DFT results

Formula; Symmetry; System; lab value; Method; Remark; Result
AgYBaSe₃; Cmcm, #63; -; -; r2SCAN + spin-orbit coupling; -; intrinsic S at 900 K -133 μV K⁻¹
Sn(SCN)₂ (tin(II) thiocyanate); P-1, #2; -; -; r2SCAN+rVV10 shifted to the HSE06 gap; -; "principal refractive index at 589 nm (22° from a) 2.01; index of refraction at 589 nm for light polarized 15° from the c-axis 2.36; refractive index at 589 nm nearly normal to the ac plane 2.70"
AgTi₂As₃O₁₂; R-3c, #167; -; -; r²SCAN; -; "linear pressure coefficient of Eg -28.2 meV/GPa; theoretical hydrostatic deformation potential of the gap (dE_g/dlnV) 3.41 eV; theoretical logarithmic volume derivative of the minimum direct bandgap 3.59 eV; bulk modulus B 121 GPa"
GaLi₅S₄; P2₁/m, #11; p-type carriers; -; HSE06 + spin-orbit coupling; -; peak relaxation-time-normalized power factor at 600 K with S at least 100 μV K⁻¹ in absolute value 15 ×10¹⁰ W/(m K² s)
AgBa₃Si₂O₈; C2/m, #12; -; -; r²SCAN; -; "nearest-neighbour Si–O distance 1.60 Å; nearest-neighbour Ag–O distance 2.13 Å; nearest-neighbour Ba–O distance 2.50 Å"
LiAsF₆ (lithium hexafluoroarsenate); R-3, #148; F vacancy; -; r2SCAN with HSE06 band edges; -; PL FWHM (300 K, hole capture, initial charge 0) 0.99 eV
Al₂Ga₃P₃S₃; Pmm2, #25; Ga-on-Al antisite; -; r2SCAN with HSE06 band edges; -; "zero-phonon line for electron capture in charge state +1 2.48 eV; reorganisation energy λ for electron capture by a centre of charge +1 0.59 eV; average vibrational quantum for electron capture by a centre of charge +1 37 meV; lower limit of the Huang-Rhys parameter for electron capture at q = +1 15.7; classical electron capture barrier ΔEb (initial charge +1) 1.53 eV; emission peak energy for radiative electron capture in charge state +1 1.89 eV"
Bi2AlS4Cl; C2/m; -; -; GGA-PBEsol; -; E_form -0.74 eV atom⁻¹
As₂OS₂; P-1, #2; (10-1) surface; -; r2SCAN+D4; -; surface ionization potential 5.79 eV
melt-quenched amorphous hafnium zirconium yttrium silicon oxynitride (Hf₀.₅₄Zr₀.₂Y₀.₁₅Si₀.₁₁O₁.₀₆₅N₀.₅₇₃); -; -; -; r2SCAN+rVV10; a learned potential made the glass; "Cahill–Pohl κ_min at room temperature 0.96 W/(m K); Cahill minimum lattice thermal conductivity κ_min at high temperature 1.1 W/(m K); speed of sound (longitudinal) 5.25 km s⁻¹; shear wave speed 2.74 km s⁻¹"
B2 MnNi; Pm-3m, #221; -; -; r²SCAN; without LO-TO splitting; highest phonon wavenumber at q = 0 (without LO–TO splitting) 262 cm-1
Sc₆O₂N; R-3, #148; -; -; r²SCAN; -; "logarithmic derivative of the magnetic moment with respect to volume -0.09; bulk modulus B 108 GPa"
Y₃CeCs₄S₈; R-3m, #166; -; -; r2SCAN+rVV10 shifted to the HSE06 gap; -; "theoretical absorption edge offset above Eg 2.39 eV; photon energy at which the direct absorption coefficient reaches 10 μm⁻¹ 5.29 eV; direct absorption coefficient at 589 nm 0.00 per μm; photovoltaic efficiency limit of a 0.5 μm film from direct optical transitions 3.3 %"
U₂Co₃O₈; Pnnm, #58; -; -; r2SCAN+U; -; theoretical band-gap energy 2.32 eV
α-AuSe; C2/m; holes; -; r2SCAN + spin-orbit coupling; The undoped crystal's own electrons and holes change the coefficient by 10 μV/K or more up to 10²¹ per cm³ at 300 K, up to 10²¹ at 600 K and up to 10²¹ at 900 K, and the second set's often at heavier doping and lower temperature too. Those values, of which some even have their sign reversed, hang on the overlap, and on giving electrons and holes the same relaxation time. r2SCAN can close a real gap. HSE06 gives these bands no gap; "Seebeck coefficient (1e+18 cm⁻³ doping, 900 K) -21 μV K⁻¹; Seebeck coefficient (1e+19 cm⁻³ doping, 900 K) -20 μV K⁻¹; Seebeck coefficient (1e+20 cm⁻³ doping, 900 K) -18 μV K⁻¹; Seebeck coefficient (1e+21 cm⁻³ doping, 900 K) 10 μV K⁻¹"
Sn₃Mg₄Ba; P4/mmm, #123; -; -; r²SCAN; -; density of states at the Fermi level 0.099 per eV per atom
Ba₂P₃; P2₁/c, #14; -; -; r2SCAN+rVV10; -; "mean atoms-in-molecules (AIM) basin volume for Ba 27.5 Å³; mean atoms-in-molecules (AIM) basin volume for P 28.6 Å³"
ilmenite-type nickel titanate; -; -; saturation moment per atom 0.446 μB (in a saturating field, 1.5 K, pulsed-field magnetisation); r²SCAN; -; magnetic moment per atom 0.00 Bohr magnetons per atom
ZrCrSbO₆; P4₂nm, #102; T = 300 K; -; r2SCAN+U; -; "κL,a 16 W/(m K); b-axis lattice thermal conductivity 16 W/(m K); κL,c 18 W/(m K)"
C13H10BrNO; P-1; -; -; r2SCAN+rVV10 shifted to the HSE06 gap; -; "RI (long-wavelength limit) 1.86; electronic dielectric constant 3.47; n at 589 nm 1.93; long-wavelength refractive-index anisotropy 0.473; birefringence Δn at 589 nm 0.555; Abbe number 17"
B3 beryllium sulfide; -; Cu atom occupying a Be lattice site; -; r2SCAN with HSE06 band edges; further charges may be stable; "zero-phonon line for electron capture in charge state 0 2.02 eV; reorganisation energy λ for electron capture by a centre of charge 0 0.24 eV; average vibrational quantum for electron capture by a centre of charge 0 70 meV; lower limit of the Huang-Rhys parameter for electron capture at q = 0 3.4; classical electron capture barrier ΔEb (initial charge 0) 3.29 eV; emission peak energy for radiative electron capture in charge state 0 1.78 eV"
Ti₂HgO₅; P-1, #2; (100) surface; -; r²SCAN; -; surface formation energy 0.43 J/m2
MgCd₃S₂Se₂; R3m, #160; -; -; DFT-LDA; -; theoretical lowest direct band-gap energy E_dir 0.831 eV
CdCl₆; P-1, #2; -; -; r2SCAN+rVV10 shifted to the HSE06 gap; -; "theoretical absorption edge offset above Eg 0.05 eV; photon energy at which the direct absorption coefficient reaches 10 μm⁻¹ 4.00 eV; direct absorption coefficient at 589 nm 0.00 per μm; photovoltaic efficiency limit of a 0.5 μm film from direct optical transitions 0.2 %"
Cd₂Ge₂AsP₃; C2, #5; (30-1) surface; -; r²SCAN; -; surface ionization potential 5.31 eV
SnMnZn₂Cu₂O₆; Pm, #6; -; -; r2SCAN+U; -; theoretical direct band gap 1.02 eV
In₂SiO₅; Pnnm, #58; T = 600 K; -; r²SCAN; -; "50% thermal conductivity accumulation frequency at 100 nm grain size 63 cm-1; 90% thermal conductivity accumulation frequency at 100 nm grain size 176 cm-1"
K₆U₅O₂₃As₂; P2₁/c, #14; -; -; r²SCAN; -; "E_above_hull 0.0 meV/atom; cohesive energy per atom 5.62 eV atom⁻¹; ρ 5.34 g/cm^3; ΔHf (incl. SOC) -2.768 eV atom⁻¹"
PtNi₂; Cmcm, #63; -; -; r²SCAN; -; "mean atoms-in-molecules (AIM) charge on Ni 0.27 e; mean atoms-in-molecules (AIM) charge on Pt -0.54 e"
Pd₃Rh₃Hf₂; Pmmm, #47; -; -; r²SCAN; -; "stiffness coefficient c44 129 GPa; stiffness coefficient c55 130 GPa; stiffness coefficient c66 126 GPa"
Mn₂ScYGe₂C; Cm, #8; -; -; r²SCAN; -; "modulus of rigidity 60.4 GPa; Young's modulus (Y) 151 GPa; Poisson's ratio ν 0.25; ρ 5.83 g/cm^3; bulk modulus B 98.3 GPa; universal anisotropy index A^U 0.56"
ZrMnGe; I4/mmm; +2.25% uniaxial strain along [001]; -; DFT-LDA; -; V/N 15.4 Å3/atom